Computed values

When lead iron oxide (PbFeO4) (space group P2/c) is calculated with HSE06 hybrid DFT, the calculated least direct gap is 1.33 eV and the calculated band gap with spin-orbit coupling is 1.34 eV.
When Rb3Sr2US6 (space group C2/m) is calculated with HSE06 hybrid DFT, the calculated least direct gap is 2.89 eV.
When NiWO4 (space group P2/c) is calculated with GW (G0W0 from r2SCAN), the calculated least direct gap is 3.55 eV, the calculated band gap with spin-orbit coupling is 3.44 eV, the quasiparticle weight at valence top is 0.68 and the quasiparticle weight at conduction bottom is 0.72. Experimentally, it has a band gap of 2.97 eV (wolframite). Experimentally, NiWO4 (P2/c) has a smallest direct gap of 3.0 eV (nanostructure, UV-Vis-NIR absorbance).
When columbite nickel niobate is calculated with DFT (PBE), the calculated least direct gap is 1.29 eV. As measured, it has a band gap of 2.2 eV (columbite-type orthorhombic).
When BaCu2Te2Se6 (space group P-1) is calculated with r2SCAN+rVV10, the calculated least direct gap is 0.26 eV and the calculated band gap with spin-orbit coupling is 0.13 eV.
We ran HSE06 hybrid DFT on barium strontium chromium oxide (BaSr2Cr2O8) (space group C2) and found that its calculated least direct gap is 2.30 eV.
We ran HSE06 hybrid DFT on sodium rhenium oxide (Na2ReO3) (space group C2/m) and found that its calculated least direct gap is 3.18 eV.
We ran HSE06 hybrid DFT on ReK2Cl5F (space group I4mm) and found that its calculated least direct gap is 2.93 eV.
When monazite lanthanum phosphate (r2SCAN-optimized structure) is calculated with G0W0 from r2SCAN, plus r2SCAN's shift by spin-orbit coupling, the calculated least direct gap is 9.16 eV. In experiments on it, the band gap is 8.7 eV.
We ran r2SCAN+rVV10 on TlLa5Se8 (space group I-4) and found that its calculated least direct gap is 1.87 eV and its calculated band gap with spin-orbit coupling is 1.52 eV.
When HgTlICl2 (space group P2_1/m) is calculated with HSE06 hybrid DFT, the calculated least direct gap is 3.56 eV, the calculated band gap with spin-orbit coupling is 3.22 eV and the calculated least direct gap with spin-orbit coupling is 3.35 eV.
We ran r2SCANh on antifluorite lithium oxide (r2SCAN-optimized structure) and found that its calculated least direct gap is 7.05 eV.
When cesium sodium magnesium phosphide (CsNaMg2P2) (space group P4mm) is calculated with HSE06 hybrid DFT, the calculated least direct gap is 1.89 eV and the calculated band gap with spin-orbit coupling is 1.79 eV.
We ran HSE06 hybrid DFT on magnesium iron molybdenum oxide (Mg3Fe4Mo6O24) (space group P-1) and found that its calculated least direct gap is 1.92 eV.
When Cs2Co(SO4)2·6H2O Tutton's salt is calculated with HSE06 hybrid DFT, the calculated least direct gap is 5.11 eV.
When Li2Ge3Br8 (space group C2/m) is calculated with HSE06 hybrid DFT, the calculated least direct gap is 3.29 eV and the calculated band gap with spin-orbit coupling is 3.24 eV.
We ran HSE06 hybrid DFT on ZnCoSe2 (space group P-4m2) and found that its calculated least direct gap is 3.18 eV and its calculated band gap with spin-orbit coupling is 3.10 eV.
We ran HSE06 hybrid DFT on barium silver oxide (BaAgO2) (space group Pnma) and found that its calculated least direct gap is 1.28 eV.
When C17H12O4 (space group P-1) is calculated with r2SCAN+rVV10, the calculated least direct gap is 2.85 eV.
When zinc beryllium telluride (ZnBeTe2) (space group R3m) is calculated with HSE06+D3, the calculated least direct gap is 3.11 eV, the calculated band gap with spin-orbit coupling is 2.13 eV, the density is 5.62 g/cm³ and the energy above competing phases is 38 meV/atom.
When MnPt2Se6 (space group C2/m) is calculated with HSE06 hybrid DFT, the calculated least direct gap is 0.70 eV.
We ran HSE06 hybrid DFT on Rb2Pm2HfSe6 (space group C2/m) (remark: 4f levels left out) and found that its calculated least direct gap is 2.75 eV, its calculated band gap with spin-orbit coupling is 2.23 eV and its calculated least direct gap with spin-orbit coupling is 2.73 eV.
When C14H16CdN10O8 (space group P-1) is calculated with HSE06 hybrid DFT, the calculated least direct gap is 4.21 eV and the calculated band gap with spin-orbit coupling is 4.00 eV.
When Sr2BeP2 (space group Cmc21) is calculated with HSE06 hybrid DFT, the calculated least direct gap is 1.31 eV, the calculated band gap with spin-orbit coupling is 0.25 eV, the density is 3.32 g/cm³ and the energy above competing phases is 48 meV/atom.